The element radon (Rn) has a first ionisation energy of 10.75 eV.

What is the first ionisation energy of yttrium (Y)? It is 6.22 eV.

Tables give the first ionisation energy of lithium (Li) as 5.39 eV.

In the gas phase, astatine (At) has a first ionisation energy of 9.32 eV as a free atom.